Calculated properties

crystal	symmetry	system	theory	volume [Å³ per atom]	lab value
rhombohedral Li-Ba-Cd compound Li8Ba2Cd9	No. 166	-	r²SCAN	23.7	-
rhombohedral lanthanum nickel germanide La3Ni2Ge3	No. 166	-	r²SCAN	23.5	-
VO	C2/m	-	r2SCAN+U	10.1	VO (Fm-3m): volume = 8.74 Å³/atom (diffraction)
hcp Hf	No. 194	at 1 GPa	PBEsol	21.4	Hf (P63/mmc) at ambient pressure: volume = 22.38 Å³/atom (diffraction)
hexagonal La2O2S	No. 164	at 6 GPa	PBEsol	18.3	La2O2S (P-3m1) at ambient pressure: volume = 19.70 Å³/atom (diffraction)
CLu2Sn MAX phase	-	-	PBEsol	19.9	-
Sr2BiFeO6	R32	-	r2SCAN+U	13.4	-
monoclinic cesium silver gold sulfide Cs2AgAuS2	No. 12	-	r2SCAN+rVV10	32.0	-
tetragonal Ta-W compound TaW2	No. 139	-	PBEsol	16.2	-
klockmannite CuSe	P63/mmc	-	r²SCAN	19.9	volume = 19.31 Å³/atom (diffraction)
Zn2SbBF4	P212121	-	r2SCAN+rVV10	17.5	-
B2 HfRu	-	-	PBE+SOC	17.0	volume = 16.90 Å³/atom (diffraction)
Ba2LuSbO6	Fm-3m	-	r²SCAN	14.6	-
hexagonal AsClLi2	No. 187	at 8 GPa	r²SCAN	15.7	-
tetragonal ordered GaP0.75As0.25	No. 115	-	GFN1-xTB (tight binding)	22.8	-
orthorhombic magnesium selenide MgSe2	No. 58	-	r2SCAN+rVV10	22.9	-
rhombohedral B2PSb	No. 160	+2% biaxial strain in the (0001) plane	PBEsol	15.1	-
orthorhombic lithium magnesium chloride Li2MgCl4	No. 33	-	r²SCAN	24.0	-
cubic Pt-Li compound Pt7Li	No. 225	-	PBE	15.1	volume = 14.41 Å³/atom (diffraction)
Fe3Co8Be2Si3	Pm-3m	-	r²SCAN	10.3	-
tetragonal potassium rhodium phosphide KRh2P2	No. 139	-	LDA	18.7	volume = 19.59 Å³/atom (diffraction)
orthorhombic Pb2Se4Si	No. 62	-	r2SCAN+rVV10	27.8	Pb2Se4Si (P21/c): volume = 27.97 Å³/atom (diffraction)
trigonal ordered Mg0.5Zn0.5O	No. 156	-	PET-OMAD-S (machine-learned potential)	11.9	-
TaNbO2N2	P-1	-	r2SCANh	10.6	-